First-principles data

crystal & space group & system & theory & remark & result & expt. \\
\hline
Al0.8125Ga0.1875P0.8125Sb0.1875/AlAs0.625P0.375 on AlAs0.625P0.375(001) & - & - & HSE06+SOC & - & conduction band discontinuity ΔEc (positive if higher in AlAs₀.₆₂₅P₀.₃₇₅) 0.032 eV; valence band discontinuity ΔEv (positive if higher in Al₀.₈₁₂₅Ga₀.₁₈₇₅P₀.₈₁₂₅Sb₀.₁₈₇₅) 0.281 eV; computed band gap Eg of Al₀.₈₁₂₅Ga₀.₁₈₇₅P₀.₈₁₂₅Sb₀.₁₈₇₅ 1.713 eV; computed band gap Eg of AlAs₀.₆₂₅P₀.₃₇₅ 2.026 eV & - \\
hexagonal Ni₂In & P6₃/mmc & - & DFT-r2SCAN & has imaginary modes & most negative phonon frequency -72 1/cm; phonon cutoff frequency 269 1/cm & - \\
Zn₄B₆O₁₂Se & I4̄3m & T = 600 K & DFT-r2SCAN & - & lattice thermal conductivity κ_pure of isotopically pure material 9.2 W m-1 K-1; volumetric heat capacity at constant volume 3.52 MJ/(m³ K); heat-capacity-weighted anharmonic phonon linewidth as a percentage of frequency 2.2; 3rd-order/2nd-order force ratio in percent for thermal displacements with classical statistics 17 & - \\
hexagonal NbN (101̄0)/hexagonal BeO (112̄0) & - & - & r2SCAN+rVV10 with HSE06 band edges & this method failed a lab check: a barrier's change between two metals on one substrate & n-type Schottky barrier height 6.71 eV; p-type Schottky barrier height 2.89 eV & - \\
Rb₂CaH₄ & I4/mmm & - & DFT-r2SCAN & without LO-TO splitting & highest phonon wavenumber at q = 0 (without LO–TO splitting) 1162 1/cm & - \\
SrLuAgS3 & C2/m & - & DFT-HSE06 & - & computed smallest direct band-gap energy Eg,dir 1.86 eV; computed band gap including spin-orbit coupling 1.81 eV & - \\
Ni₅GaP & P4/mmm & - & DFT-r2SCAN & - & resistivity–mean free path product along the worst axis 37.3 ×10⁻¹⁶ Ω m² & - \\
Ti₃Ni₂Rh₂ & C2/m & - & DFT-r2SCAN & - & ΔHf -0.6 eV per atom & - \\
sodium orthotitanate (Na₄TiO₄) & P1̄ & - & DFT-r2SCAN & - & cell volume per atom 14 Å³ per atom & - \\
Na₂PtSe₂ & Cmc2₁ & - & DFT-r2SCAN & - & spontaneous polarisation 6.0 μC/cm²; ferroelectric switching barrier (upper bound) 3.6 meV atom⁻¹; upper bound on the polar well depth 3.6 meV atom⁻¹; upper bound on the ideal switching field 6.7 MV/cm; E_nonpolar − E_polar 3.6 meV atom⁻¹ & - \\
Ni₂MnGe & P4/mmm & - & DFT-r2SCAN & - & net magnetic moment μ 0.0 μ_B/atom & - \\
HoNiAl & P6̄2m & - & DFT-r2SCAN & - & reflectivity (450 nm) 54 %; reflectivity (550 nm) 55 %; reflectivity (633 nm) 51 %; reflectivity (650 nm) 49 % & - \\
BaSrNb2O6 & Fm-3m & at 7.5 GPa & DFT-PBEsol & - & density of states N(E) averaged over approximately EF ± 0.2 eV 0.224 states/eV per atom & - \\
Cs4Mg2Cd2As3P & Fmm2 & - & DFT-r2SCAN & - & lowest Γ-point phonon frequency excluding acoustic modes (imaginary reported as negative) 52.94 1/cm & - \\
Sr3SeTe2 & Immm & (001) surface, 13.8 Å film & DFT-HSE06 & - & surface electron affinity χ 2.5 eV & - \\
GdTl₃ (100) surface & Pm3̄m & top layer GdTl, then 2 Tl & DFT-r2SCAN & - & work function Φ 3.4 eV & - \\
monostrontium ruthenate (SrRuO₃) & P6₃/mmc & - & DFT-r2SCAN & - & unscreened Drude plasma energy 1.87 eV; lowest principal unscreened plasma frequency 1.63 eV; energy of the lowest plasmon mode 10.92 eV; solar absorptance αs (opaque) 72 %; daylight transmittance of a 10 nm film 81 %; spectral width of the indefinite-permittivity range 0.00 eV & SrRuO3 (Pnma): plasma energy = 3.41 eV (film, Drude-Lorentz fit to ellipsometry) \\
HfTiVN3 & Imm2 & - & PBEsol+DMFT & - & maximum dynamically screened moment of a d shell in the paramagnetic state 1.598 Bohr magnetons; maximum equal-time d-shell moment 2.252 Bohr magnetons; effective mass enhancement 3.609 & - \\
SrCuBiF & P4/nmm & - & DFT-PBEsol & - & density of states N(E) averaged over approximately EF ± 0.2 eV 0.188 states/eV per atom; isotropic shear modulus μ (Hill approximation) 20.70 GPa; VRH-averaged elastic modulus E 54.95 GPa; C11 72.00 GPa; C12 50.28 GPa; C13 41.92 GPa & - \\
Na₂ZnSn₂S₆ & Fdd2 & - & r2SCAN+rVV10 & - & mass-specific isochoric heat capacity at 298 K 0.464 kJ/(kg K) & - \\
LiBiAs2O7 & C2 & - & DFT-r2SCAN & - & energy above the convex hull 44 meV atom⁻¹; E_coh 4.20 eV per atom; volumetric mass density 5.40 g/cc; formation energy with SOC -1.466 eV per atom & - \\
Y₃Pt₄Ga₄ & Immm & - & DFT-r2SCAN & - & interband ε2 at 3 eV 14; interband ε2 at 5 eV 6.7 & - \\
LaFe₂GeSi & I4mm & - & r2SCAN+SOC & - & orbital contribution to the La magnetic moment with spins oriented along the c axis 0.001 Bohr magnetons & - \\
TaNb₁₂Sb₃ & Pmmm & - & DFT-r2SCAN & metallic, and in good metals electrons carry most of the heat & B/G 2.08; speed of longitudinal sound waves 5.61 km s⁻¹; shear wave velocity 3.04 km s⁻¹; average sound velocity 3.39 km s⁻¹; Debye temperature θD 382 K; lower limit of lattice thermal conductivity 0.93 W m-1 K-1 & - \\